When Sn2CaN2 (P-3m1) is calculated with DFT (PBEsol), the ρ_calc is 5.91 g/cc.

When a neutral missing O atom in Ge2SiO6 (C2) (O-rich) is calculated with DFT (r2SCAN), the energy of formation is 3.35 eV.

We ran DFT (r2SCAN) on La12Mg3Ni2 (I4/mmm) and found that its ρ_calc is 5.65 g/cc, its signed distance to the hull of all other phases (positive above) is 60 meV per atom, its E_coh is 3.70 eV atom⁻¹ and its electronic DOS g(EF) is 1.01 per eV per atom.

We ran DFT (r2SCAN) on AlInBa (P-6m2) and found that its ρ_calc is 4.58 g/cc, its E_coh is 3.11 eV atom⁻¹ and its electronic DOS g(EF) is 0.55 per eV per atom.

We ran DFT (PBE) on NiPtB2O6 (R-3) and found that its ρ_calc is 6.63 g/cc, its signed distance to the hull of all other phases (positive above) is 38 meV per atom and its E_coh is 5.61 eV atom⁻¹.

When the (311) surface of RuBa2 (Fm-3m) is calculated with r²SCAN+rVV10 (remark: perhaps lowered by a distortion), the surface energy σ is 0.57 J m⁻².

Experiment gives YSe (Fm-3m) a band gap of 0 eV (a metal, no gap). When B1 yttrium monoselenide is calculated with r²SCAN+SOC, the theoretical bandgap is 0.00 eV.

When AgH4AsO4 (P2/m) is calculated with PBE0@PBE, the theoretical lowest direct band-gap energy E_dir is 3.877 eV.

We ran r²SCAN+rVV10 on LaMgSnI (P-3m1) and found that its layer exfoliation energy is 11.7 meV/Å^2.

We ran DFT (r2SCAN) on IrSeBr (P6_3mc) and found that its ρ_calc is 8.02 g/cc, its signed distance to the hull of all other phases (positive above) is 30 meV per atom and its E_coh is 4.02 eV atom⁻¹.

We ran PBE+D3(BJ) on an ultrathin sheet of In2SeS (two layers, turned 180°, Se over In) and found that its interlayer binding energy of the bilayer is 0.289 J m⁻².

When TaW2Ti (Pmmm) is calculated with EAM (force field), the wavenumber of the lowest-lying optical phonon at the Brillouin zone centre (negative if imaginary) is 96.71 cm^-1.

We ran r²SCAN+rVV10, for the best-conducting or the mean polarisation on 2H-TaS2 (P63/mmc) and found that its ħω_p of the lowest plasmon (most conductive polarisation or polarisation average) is 0.83 eV.

When Cu2Mg5Ca3P6 (P3m1) is calculated with r²SCAN+rVV10, the E_f is -0.97 eV atom⁻¹.

When In4AsPSb2 (Pm) (1 + 1 superlattice) is calculated with DFT (r2SCAN), the mean As–neighbor distance (4 nearest neighbors) is 2.688 angstrom and the mean P–neighbor distance (4 nearest neighbors) is 2.632 angstrom.

We ran DFT (PBEsol) on L12 Pt3Sc (+1.5% uniaxial strain along [001]) and found that its wavenumber of the lowest-lying optical phonon at the Brillouin zone centre (negative if imaginary) is 121.3 cm^-1, its ab-plane electron-phonon resistivity at 300 K is 15.43 uOhm cm, its phonon-induced electrical resistivity in the c direction at 300 K is 15.80 uOhm cm, its electron-phonon mass enhancement parameter λ is 0.299 and its electron mean free path (EMFP) at 300 K is 8.922 nm.

When Hf2LiCsS5 (Cmcm) is calculated with hybrid DFT (HSE06), the theoretical bandgap is 2.42 eV.

When ZnCuTb (Pnma) is calculated with DFT (PBE), the ρ_calc is 8.37 g/cc and the electronic DOS g(EF) is 0.64 per eV per atom.

We ran DFT (r2SCAN) on CdMgO2 (P4/mmm) and found that its ρ_calc is 6.06 g/cc, its signed distance to the hull of all other phases (positive above) is 151 meV per atom and its E_coh is 4.08 eV atom⁻¹.

When LiBe2BO3F2 (P321) is calculated with DFT (r2SCAN), the mean atomic volume is 10.9 Å^3/atom.

When Ta4BC3 (Cmcm) is calculated with DFT (PBEsol), the E_f is -0.72 eV atom⁻¹.

As measured, Cs2MnF6 (Fm-3m) has a density of 4.068 g/cm³ (K2PtCl6 type, X-ray density). We ran DFT (PBE) on cesium hexafluoromanganate(IV) (Cs2MnF6) (Fm-3m) and found that its ρ_calc is 3.75 g/cc, its signed distance to the hull of all other phases (positive above) is -65 meV per atom and its E_coh is 4.10 eV atom⁻¹.

When a sheet of r-BN (R3m) (5 layers) is calculated with DFT (LDA), the cleavage energy Ecl is 0.16 J m⁻².

We ran DFT (PBE) on CdPb2S2Se (I4/mmm) (on the lattice of MgPb2S2Se) and found that its D(E) averaged from about 0.2 eV below to about 0.2 eV above EF is 0.021 states/eV per atom.

We ran r²SCAN+rVV10 on 1T-VCl2 (P-3m1) and found that its layer exfoliation energy is 13.8 meV/Å^2.

In the lab, LiZnN (F-43m) at ambient pressure shows a band gap of 1.91 eV (at an unstated temperature). We ran GW (G₀W₀@PBEsol) on half-Heusler lithium zinc nitride (at 5 GPa) and found that its theoretical lowest direct band-gap energy E_dir is 1.756 eV.

When CdAgPd4P (P4/mmm) is calculated with DFT (PBEsol), the ρ_calc is 10.42 g/cc and the electronic DOS g(EF) is 0.20 per eV per atom.

As measured, UPS (P4/nmm) has an ordered moment of 1.6 μB (ZrSiS type, for U) and a saturation moment per atom of 0.3467 μB (5 K, spontaneous moment from easy-axis magnetisation). We ran DFT (PBEsol) on UPS (P4/nmm) (remark: the magnetic order is undecided) and found that its maximum on-site magnetic moment is 1.63 μB, its μ_0M_s is 0.43 T, its magnitude of the spin polarisation P at the Fermi energy is 78 % and its energy gain of the FM state over the most stable alternative spin configuration is 2 meV per magnetic atom.

When Co2BaGe2 (I4/mmm) is calculated with DFT (r2SCAN), the magnetic moment is 0.00 Bohr magnetons per atom.

We ran DFT (r2SCAN) on Li3NaSiO4 (I4_1/a) and found that its low-frequency dielectric constant is 7.8.

When InTlBr2 (Fm-3m) is calculated with hybrid DFT (HSE06), the theoretical Eg (direct) is 1.89 eV.

We ran a learned potential, quasi-harmonic to first order, on a structure that the potential relaxed and DFT didn't on ScZrGe2 (Cmcm) and found that its thermal expansion coefficient along the c axis at 300 K from a machine-learned potential is 11.4 ×10⁻⁶ K⁻¹.